DFT results

1. SrCoAl2 (P21/m): PBEsol+DMFT linear specific heat coefficient γ 7.656 mJ/(mol K²)
2. NbBiO4 (C2/c): r2SCAN phonon entropy Sph(50 K) 15.6 J/(mol K), phonon entropy Sph(100 K) 44.4 J/(mol K), phonon entropy Sph(200 K) 97.8 J/(mol K), phonon entropy Sph(298 K) 141.6 J/(mol K), phonon entropy Sph(600 K) 232.8 J/(mol K), phonon entropy Sph(1000 K) 306.6 J/(mol K) [lab value: NbBiO4 (phase not stated): standard entropy 147.9 J/(mol K) (298.15 K, low-temperature heat capacity)]
3. amorphous Zr0.8Mg0.12Sr0.08OxNy (N/(N+O) = 0.06): r²SCAN+rVV10 (remark: a learned potential made the glass) phonon contribution to the entropy at room temperature 2.30 k_B per atom, zero point energy EZP 67.2 meV/atom
4. Ca14SrBa (Amm2): r2SCAN energy above the convex hull 12 meV/atom, atomisation energy per atom 2.05 eV/atom, total DOS at the Fermi energy 0.94 per eV per atom, bare Sommerfeld coefficient 35.4 mJ/(mol K²), density 1.80 g/cc
5. GaIrGe2 (Cmcm): r2SCAN energy above the convex hull 131 meV/atom, atomisation energy per atom 4.62 eV/atom, total DOS at the Fermi energy 0.19 per eV per atom, bare Sommerfeld coefficient 1.80 mJ/(mol K²), density 10.24 g/cc, spin-orbit-corrected formation energy per atom -0.180 eV/atom
6. GaZnRh4Sc2 (P4/mmm): PBEsol+DMFT linear specific heat coefficient γ 6.120 mJ/(mol K²)
7. Gd2Ba2Si4O13 (C2/c): r2SCAN phonon entropy Sph(50 K) 34 J/(mol K), phonon entropy Sph(100 K) 111 J/(mol K), phonon entropy Sph(200 K) 267 J/(mol K), phonon entropy Sph(298 K) 399 J/(mol K), phonon entropy Sph(600 K) 693 J/(mol K), phonon entropy Sph(1000 K) 941 J/(mol K)
8. Ni3In (Pm-3m): PBEsol+DMFT linear specific heat coefficient γ 26.892 mJ/(mol K²) [lab value: Ni3In (P63/mmc): Sommerfeld coefficient 51.6 mJ/(mol K²) (with the phonons' share taken from Ni₃Sn, at a low temperature, from the heat capacity, on a sintered polycrystal)]
9. W2VSe6 (Cm): PBEsol+DMFT linear specific heat coefficient γ 14.958 mJ/(mol K²)
10. GaNi3 (Pm-3m): PBEsol+DMFT at 600 K with a fixed double counting relative DMFT spectral weight of the magnetic ions at the poorer gap edge (taken as 0 for no gap or a gap set by a wide band) 0.00 %, electronic heat capacity coefficient by DMFT 22.64 mJ/(mol K²) [lab value: Sommerfeld coefficient 24 mJ/(mol K²) (Cu3Au type)]
11. Hf4ZnC2S (P-6m2): r2SCAN energy above the convex hull 51 meV/atom, atomisation energy per atom 6.69 eV/atom, total DOS at the Fermi energy 0.39 per eV per atom, bare Sommerfeld coefficient 7.28 mJ/(mol K²), density 11.11 g/cc, spin-orbit-corrected formation energy per atom -1.047 eV/atom
12. Pt3RuY2Si4 (P-4m2): PBEsol+DMFT linear specific heat coefficient γ 6.99 mJ/(mol K²)